DFT results

Experiment gives HfC (Fm-3m) a Debye temperature of 553 K (from elastic constants, per gram-atom of alloy). We ran PET-OMAD-S (machine-learned potential) on rock salt HfC (Fm-3m, No. 225) and found that its longitudinal speed of sound in a polycrystal is 5.841 km/s, its transverse speed of sound in a polycrystal is 3.520 km/s and its elastic Debye temperature is 502.7 K. We ran PET-OMat-S (machine-learned potential) on WRuSi (F-43m, No. 216) and found that its longitudinal speed of sound in a polycrystal is 5.622 km/s, its transverse speed of sound in a polycrystal is 2.606 km/s and its elastic Debye temperature is 343.3 K. When Ba2TiSnO6 (Fm-3m) is calculated with MACE-MPA-0 (machine-learned potential), the longitudinal speed of sound in a polycrystal is 6.425 km/s, the transverse speed of sound in a polycrystal is 3.783 km/s and the elastic Debye temperature is 520.8 K. When MgZnO2 (R3m) (+0.75% uniaxial strain along [11-20]) is calculated with PBEsol, the longitudinal speed of sound in a polycrystal is 6.636 km/s, the transverse speed of sound in a polycrystal is 3.142 km/s and the elastic Debye temperature is 461.7 K. In the lab, LiF (Fm-3m) shows a longitudinal speed of sound of 7.32 km/s, a transverse speed of sound of 4.305 km/s (NaCl structure, polycrystal, derived from elastic constants and density, VRH average) and a Debye temperature of 736 K (calorimetric). When griceite (LiF) is calculated with PBEsol, the longitudinal speed of sound in a polycrystal is 7.297 km/s, the transverse speed of sound in a polycrystal is 4.422 km/s and the elastic Debye temperature is 726.3 K. Measurements on ZnS (F-43m) at ambient pressure find a transverse speed of sound of 2.78 km/s (from the shear modulus and density). Measurements on ZnS (sphalerite, F-43m) at ambient pressure find a longitudinal speed of sound of 5.38 km/s (isotropic polycrystal average). Measurements on ZnS (zincblende, F-43m) at ambient pressure find a Debye temperature of 315 K. When cubic ZnS (at 5 GPa) is calculated with PET-OMAD-S (machine-learned potential), the longitudinal speed of sound in a polycrystal is 5.624 km/s, the transverse speed of sound in a polycrystal is 2.689 km/s and the elastic Debye temperature is 342.7 K. Experimentally, CuY (Pnma) has a Debye temperature of 260 K (calorimetric, calorimetry 2-80 K). When CuY (Pm-3m) is calculated with PET-OMAD-S (machine-learned potential), the longitudinal speed of sound in a polycrystal is 4.312 km/s, the transverse speed of sound in a polycrystal is 2.311 km/s and the elastic Debye temperature is 282.7 K. As measured, CdTe (F-43m) has a longitudinal speed of sound of 3.08 km/s, a transverse speed of sound of 1.7 km/s (zincblende, 300 K) and a Debye temperature of 162 K (cubic, 300 K). When zinc blende CdTe is calculated with SevenNet-l3i5 (machine-learned potential), the longitudinal speed of sound in a polycrystal is 3.054 km/s, the transverse speed of sound in a polycrystal is 1.454 km/s and the elastic Debye temperature is 147.0 K.